Calculated properties

r2SCAN predicts that PdTi$_{12}$Zn$_3$ (No. 123) has an average Bader volume of Ti of 14.0 Å^3, an average Bader volume of Pd of 26.0 Å^3 and an average Bader volume of Zn of 21.6 Å^3. r2SCAN+U predicts that MnTiO2(OH)2 (Fdd2) has a theoretical density of 3.88 g/cm³ and an energy relative to the most stable decomposition products of 46 meV atom⁻¹. vdW-DF-cx gives C$_{18}$H$_{10}$Cl$_2$O$_2$S$_2$ (No. 2) (at a pressure of 1 GPa) (remark: doubtful) a hole eff. mass (directional harmonic avg.) of 5.672 m₀. LDA gives Ir$_2$Si (No. 62) a density of states within about 0.4 eV of the Fermi energy of 0.496 states/eV per atom. r2SCAN+rVV10 predicts that Li$_3$N(10-10) with a Ta$_3$N$_5$(110) overlayer has a work of separation (WoS) of 2.22 J m-2, a closest atomic contact across the interface of 1.91 angstrom and an interface dipole potential step ΔV of 2.10 eV. PBEsol+U predicts that wurtzite ZnSe (P63mc) (remark: without LO-TO splitting) has a highest phonon wavenumber at q = 0 (without LO–TO splitting) of 214 cm⁻¹. As measured, ZnSe (zinc blende, F-43m) has a highest zone-centre phonon of 205 cm⁻¹ (powder, 300 K, Raman scattering). r2SCAN predicts that Li2TlInS4 (I-4) has a S-site V$_{zz}$ of -11.7 ×10²¹ V/m², a sulfur electric field gradient (EFG) asymmetry parameter of 0.74, an unsigned quadrupole coupling constant (QCC) of S of 19.6 MHz and a highest S NQR frequency of 10.7 MHz. r2SCAN gives the LaN$_2$(010) surface (No. 15) (8.2-Å-thick slab) an average nearest-neighbor distance of 1.668 angstrom, a height difference between the highest and lowest nuclei in the film of 7.075 angstrom and a minimum interatomic distance of 1.244 angstrom.